Computed values

Compound & Symmetry & Case & Method & Remark & Result & lab value \\
\hline
lanthana (La$_{2}$O$_{3}$) & P$\bar{3}$m1, #164 & interstitial S (S$_{\mathrm{i}}$) diffusion, hexagonal, 2+ charge state & r²SCAN & - & (0 0 1) in-plane migration barrier 1.24 eV; upper bound on the 3D migration barrier 1.41 eV & - \\
Sr2HfO4 & Pbam & +3% biaxial strain in the (001) plane, other dimensions held & PET-OMat-S (machine-learned potential) & - & softest optical mode frequency at q = 0 (negative if unstable) 32.74 cm⁻¹ & - \\
cesium praseodymium telluride (CsPrTe$_{2}$) & R$\bar{3}$m, #166 & - & HSE & 4f levels left out & calculated E$_{g}$^dir 2.61 eV & - \\
intermetallic Sc$_{4}$Co$_{2}$IrCu & R$\bar{3}$m, #166 & - & r²SCAN & - & K$_{0}$ 109 GPa & - \\
yttrium borate (YBO$_{3}$) & Cmcm, #63 & - & r²SCAN & - & formation energy -3.4 eV/atom & - \\
melilite-type Gd$_{2}$Be$_{2}$GeO$_{7}$ & - & - & r²SCAN & - & Weiss temperature -4.8 K & Curie-Weiss temperature = -3.05 K (from a fit between 20 and 300 K, by magnetic susceptibility, on a powder) \\
zirconium tin telluride (ZrSn$_{2}$Te$_{6}$) & R$\bar{3}$, #148 & - & HSE06+D3(BJ) & - & cell volume per atom 30 A^3/atom & - \\
SrLa2S2F4 & I4/mmm & S vacancy & r2SCAN with HSE06 band edges & further charges may be stable & E$_{ZPL}$ (hole capture, initial charge +1) 2.11 eV; lattice relaxation energy for hole capture by the +1 charge state 0.66 eV; avg. phonon energy (h⁺ capture at q = +1) 28 meV; lower limit of the Huang-Rhys parameter for hole capture at q = +1 23.7; classical energy barrier for hole capture by multiphonon emission at charge +1 0.80 eV; free-to-bound emission peak (radiative hole capture, initial q = +1) 1.45 eV & - \\
lanthanum oxyorthosilicate (La$_{2}$SiO$_{5}$) & C2/c, #15 & La-site Zr, 8f site, fractional coordinates 0.15, 0.12, 0.83 & r2SCAN with HSE06 band edges & - & full width at half maximum of the emission band at 300 K for hole capture at charge 0 0.69 eV & - \\
Sc6AsSe3 & P21/m & - & r²SCAN & - & Sc 3d projected DOS at the Fermi level (states/eV per Sc atom) 0.74; As 4s projected DOS at the Fermi level (states/eV per As atom) 0.006; As 4p projected DOS at the Fermi level (states/eV per As atom) 0.049; Se 4p projected DOS at the Fermi level (states/eV per Se atom) 0.039 & - \\
tin telluride (SnTe$_{3}$) & Cmcm, #63 & - & r2SCAN+rVV10 & - & shortest Sn–Te distance 3.07 Å; smallest tellurium–tellurium separation d$_{min}$ 3.08 Å & - \\
K$_{2}$H$_{2}$P$_{2}$O$_{6}$·H$_{2}$O & P2$_{1}$/c, #14 & - & r²SCAN & - & electron occupation of the 2p subshell per oxygen atom 5.0; occupied O 2p band center relative to the valence band maximum -3.00 eV & - \\
SrPd4P2 & P42/mnm & - & r²SCAN & - & plasma frequency along the a axis 3.0 eV; c-axis plasma frequency 4.6 eV & - \\
InGa$_{5}$Te$_{3}$Se$_{3}$ & Cm, #8 & uniaxial strain ∥ [010]: +1% & PET-OMAD-S+D3(BJ) (machine-learned potential) & - & softest optical mode frequency at q = 0 (negative if unstable) 37.05 cm⁻¹ & - \\
LiSnSbS4 & Imma & - & r²SCAN & - & density-of-states mass of conduction electrons 0.51 mₑ; N$_{c}$ at 300 K 9.1e+18 cm⁻³; energy offset of the second conduction band from the first 0.10 eV; hole effective mass m$_{p}$* 1.1 mₑ; m$_{dh}$* 1.5 mₑ; valence-band effective DOS at 300 K 4.8e+19 cm⁻³ & - \\
CaLaPdCu & F-43m & - & PET-OMAD-S (machine-learned potential) & - & cell volume per atom 22 A^3/atom & - \\